Simulation summary

YIn2Al2N5 (space group Cm) by PET-OMAD-S+D3(BJ) (machine-learned potential) => Voigt–Reuss–Hill shear modulus 51.66 GPa, isotropic Young's modulus in the Voigt–Reuss–Hill (VRH) scheme 139.2 GPa, ν (Hill average) 0.347, polycrystalline longitudinal sound velocity 6.342 km s⁻¹, transverse sound velocity v$_t$ of the polycrystalline aggregate 3.067 km s⁻¹, elastic Debye temperature θ$_D$ 432.3 K
TaTi$_2$ZrN$_4$ (space group P4mm, no. 99) by MACE-MPA-0 (machine-learned potential) => Voigt–Reuss–Hill shear modulus 110.9 GPa, isotropic Young's modulus in the Voigt–Reuss–Hill (VRH) scheme 291.8 GPa, elastic stiffness c11 439.1 GPa, elastic stiffness c12 249.2 GPa, elastic stiffness c13 156.6 GPa, elastic stiffness c33 393.9 GPa
NbTi$_2$CN$_2$ (space group I4mm, no. 107) by SevenNet-l3i5 (machine-learned potential) => Voigt–Reuss–Hill shear modulus 149.4 GPa, isotropic Young's modulus in the Voigt–Reuss–Hill (VRH) scheme 377.3 GPa, elastic stiffness c11 469.9 GPa, elastic stiffness c12 211.1 GPa, elastic stiffness c13 137.6 GPa, elastic stiffness c33 474.6 GPa
beta-beryllium oxide by DFT-PBEsol => Voigt–Reuss–Hill shear modulus 128.0 GPa, isotropic Young's modulus in the Voigt–Reuss–Hill (VRH) scheme 318.1 GPa, elastic stiffness c11 329.2 GPa, elastic stiffness c12 138.8 GPa, elastic stiffness c13 117.4 GPa; vs observed: BeO (P63mc): shear modulus = 162 GPa, Young's modulus = 300 GPa (ceramic)
silver chloride (space group P6$_3$mc, no. 186) by DFT-PBEsol => Voigt–Reuss–Hill shear modulus 2.31 GPa, isotropic Young's modulus in the Voigt–Reuss–Hill (VRH) scheme 6.79 GPa, elastic stiffness c11 45.13 GPa, elastic stiffness c12 40.67 GPa, elastic stiffness c13 36.13 GPa; vs observed: AgCl (Fm-3m): Young's modulus = 20 GPa; AgCl (rock salt, Fm-3m): shear modulus = 8.1 GPa (300 K, Hill average of single-crystal constants, ultrasonic pulse)
AlRhRuNb (space group P4mm, no. 99) by PET-OMat-S (machine-learned potential) => Voigt–Reuss–Hill shear modulus 72.31 GPa, isotropic Young's modulus in the Voigt–Reuss–Hill (VRH) scheme 194.1 GPa, elastic stiffness c11 276.2 GPa, elastic stiffness c12 152.4 GPa, elastic stiffness c13 180.8 GPa, elastic stiffness c33 271.3 GPa
zinc selenide by DFT (LDA) => Voigt–Reuss–Hill shear modulus 30.94 GPa, isotropic Young's modulus in the Voigt–Reuss–Hill (VRH) scheme 81.25 GPa, elastic stiffness c11 97.87 GPa, elastic stiffness c12 59.71 GPa, elastic stiffness c44 42.78 GPa; vs observed: shear modulus = 29 GPa (polycrystal, 298 K), Young's modulus = 70 GPa, C11 = 85 GPa (cubic, single crystal, 298 K), C12 = 50.6 GPa (295 K, ultrasonic pulse echo), C44 = 40 GPa (zincblende, 298 K)
hexagonal lanthanum oxysulfide by DFT-PBEsol => Voigt–Reuss–Hill shear modulus 53.44 GPa, isotropic Young's modulus in the Voigt–Reuss–Hill (VRH) scheme 137.6 GPa, elastic stiffness c11 174.7 GPa, elastic stiffness c12 81.85 GPa, elastic stiffness c13 73.18 GPa
TaPd2 (space group Immm) by PET-OMAD-S (machine-learned potential) => Voigt–Reuss–Hill shear modulus 78.95 GPa, isotropic Young's modulus in the Voigt–Reuss–Hill (VRH) scheme 211.1 GPa, ν (Hill average) 0.337, polycrystalline longitudinal sound velocity 4.743 km s⁻¹, transverse sound velocity v$_t$ of the polycrystalline aggregate 2.353 km s⁻¹, elastic Debye temperature θ$_D$ 316.8 K
Ge3Sn3N8 (space group R3) by PET-OMat-S (machine-learned potential) => Voigt–Reuss–Hill shear modulus 55.98 GPa, isotropic Young's modulus in the Voigt–Reuss–Hill (VRH) scheme 145.8 GPa, elastic stiffness c11 202.2 GPa, elastic stiffness c12 73.23 GPa, elastic stiffness c13 74.85 GPa, elastic stiffness c33 265.5 GPa
ordered Hf$_{0.5}$Ti$_{0.5}$C (space group I4$_1$/amd, no. 141) by PET-OMAD-S (machine-learned potential) => Voigt–Reuss–Hill shear modulus 157.9 GPa, isotropic Young's modulus in the Voigt–Reuss–Hill (VRH) scheme 392.1 GPa, elastic stiffness c11 527.1 GPa, elastic stiffness c12 112.1 GPa, elastic stiffness c13 115.9 GPa, elastic stiffness c33 536.4 GPa
AlBNAs (space group R3m, no. 160) by PET-OMat-S (machine-learned potential) => Voigt–Reuss–Hill shear modulus 96.73 GPa, isotropic Young's modulus in the Voigt–Reuss–Hill (VRH) scheme 236.6 GPa, elastic stiffness c11 311.2 GPa, elastic stiffness c12 64.63 GPa, elastic stiffness c13 52.45 GPa, elastic stiffness c33 318.4 GPa
InCuPd$_2$ (space group P$\bar{6}$m2, no. 187) by PET-OMAD-S (machine-learned potential) => Voigt–Reuss–Hill shear modulus 31.10 GPa, isotropic Young's modulus in the Voigt–Reuss–Hill (VRH) scheme 86.44 GPa, elastic stiffness c11 141.9 GPa, elastic stiffness c12 107.0 GPa, elastic stiffness c13 124.8 GPa, elastic stiffness c33 239.6 GPa
Al$_3$CuCo (space group P3m1, no. 156) by EAM (force field) => Voigt–Reuss–Hill shear modulus 15.87 GPa, isotropic Young's modulus in the Voigt–Reuss–Hill (VRH) scheme 44.95 GPa, elastic stiffness c11 113.4 GPa, elastic stiffness c12 97.09 GPa, elastic stiffness c13 64.77 GPa, elastic stiffness c33 127.8 GPa
half-Heusler SnPtTi (space group F$\bar{4}$3m, no. 216) by DFT-PBEsol => Voigt–Reuss–Hill shear modulus 60.79 GPa, isotropic Young's modulus in the Voigt–Reuss–Hill (VRH) scheme 160.9 GPa, elastic stiffness c11 217.7 GPa, elastic stiffness c12 119.3 GPa, elastic stiffness c44 70.00 GPa
InB2P3 (space group I-4m2) by PET-OMAD-S (machine-learned potential) => Voigt–Reuss–Hill shear modulus 61.94 GPa, isotropic Young's modulus in the Voigt–Reuss–Hill (VRH) scheme 157.8 GPa, elastic stiffness c11 191.0 GPa, elastic stiffness c12 57.40 GPa, elastic stiffness c13 86.17 GPa, elastic stiffness c33 213.1 GPa